monoclinic Mg3BiSb (No. 11) by r2SCAN+rVV10 -> ΔHf -0.4 eV atom⁻¹
BaCu2Si (R-3m) by DFT-r2SCAN -> ΔHf -0.3 eV atom⁻¹
rhombohedral PdSnBi (No. 166) by rVV10 -> ΔHf -0.3 eV atom⁻¹
tetragonal MgCdSn2As4 (No. 82) by DFT-PBEsol -> ΔHf -0.2 eV atom⁻¹
La2YZrAs4 (P2/m) by r2SCAN+rVV10 -> ΔHf -1.7 eV atom⁻¹
tetragonal LuBiO4 (No. 141) by DFT-HSE06 -> ΔHf -1.8 eV atom⁻¹
mullite-type Bi2Fe4O9 by DFT (LDA) -> ΔHf -1.4 eV atom⁻¹
TaNbPd (P4/nbm), 2 + 2 superlattice by DFT-PBEsol -> ΔHf -0.1 eV atom⁻¹
hexagonal Ti5Ge3 (No. 193) by DFT-PBEsol -> ΔHf -0.8 eV atom⁻¹; vs observed: formation enthalpy = -558.4 kJ/mol (powder, 298 K, Knudsen effusion mass spectrometry)
tetragonal SrPb2SnTe4 (No. 123) by DFT-r2SCAN -> ΔHf -0.8 eV atom⁻¹
monoclinic CsRb3K2F6 (No. 12) by DFT-r2SCAN -> ΔHf -2.9 eV atom⁻¹
rhombohedral RuCo3GeSi3 (No. 146) by DFT-PBEsol -> ΔHf -0.6 eV atom⁻¹